SnGeSi4 (space group P3m1), -1.6% uniaxial strain along [0001]
functional: LDA
DOS near E_F (about ±0.4 eV): 0.074 states/eV per atom
ΔE vs. the undeformed cell: 2.817 meV/atom
uniaxial normal stress (compression negative): -2.583 GPa

Pt5GaBi (space group P4/mmm), Sn_Bi, 1 in 4
functional: HSE06
DOS near E_F (about ±0.4 eV): 0.252 states/eV per atom

Cs2MoBr6 (space group Fm-3m), Se_Br, 1 in 24
functional: r2SCAN
remark: doubtful: the cells may differ in a second way, such as a distortion that only some of them made, so their differences needn't come from the stated change
DOS near E_F (about ±0.4 eV): 0.257 states/eV per atom

FeCoPt (space group Pnma), on the lattice of FeCoNi
functional: r2SCAN
DOS near E_F (about ±0.4 eV): 0.745 states/eV per atom
spin polarization ratio near the Fermi energy: -61.82 %
highest spin moment of any atom: 2.841 μ_B

Sr3CoIrO6 (space group R-3c)
functional: r2SCAN+rVV10
DOS near E_F (about ±0.4 eV): 0.382 states/eV per atom
spin polarization ratio near the Fermi energy: -84.78 %
highest spin moment of any atom: 2.712 μ_B
observed: ordered moment 3.6 μB (for Co, 4 K, neutron powder diffraction)

Sc8BiSbTe6 (space group Fmm2), +2% uniaxial strain along [010]
functional: r2SCAN
DOS near E_F (about ±0.4 eV): 0.637 states/eV per atom
ΔE vs. the undeformed cell: 2.444 meV/atom
uniaxial normal stress (compression negative): 1.344 GPa

L12 FePd3 (space group Pm-3m), Re substituting for Pd, 1 in 24
functional: PBEsol
remark: doubtful
DOS near E_F (about ±0.4 eV): 1.035 states/eV per atom
spin polarization ratio near the Fermi energy: -44.92 %
total spin moment per cell: 30.82 μ_B
highest spin moment of any atom: 3.298 μ_B

TaPt2S3Se3 (space group P3m1), O_i^{×}, 36-atom cell
functional: HSEsol
DOS near E_F (about ±0.4 eV): 0.100 states/eV per atom

Ta2Nb2TiC5 (space group R3m)
functional: r2SCAN+rVV10+SOC
DOS near E_F (about ±0.4 eV): 0.316 states/eV per atom

Mo3Cr (space group Pm-3n)
functional: HSE06
DOS near E_F (about ±0.4 eV): 0.449 states/eV per atom

ordered Hf0.625Ti0.375C (space group P1)
functional: r2SCAN+SOC
DOS near E_F (about ±0.4 eV): 0.136 states/eV per atom

Nb4WSe10 (space group R3m), -3% biaxial strain in the (0001) plane
functional: r2SCAN+rVV10
DOS near E_F (about ±0.4 eV): 0.568 states/eV per atom
ΔE vs. the undeformed cell: 26.56 meV/atom
mean in-plane normal stress in the tension-positive convention: -6.802 GPa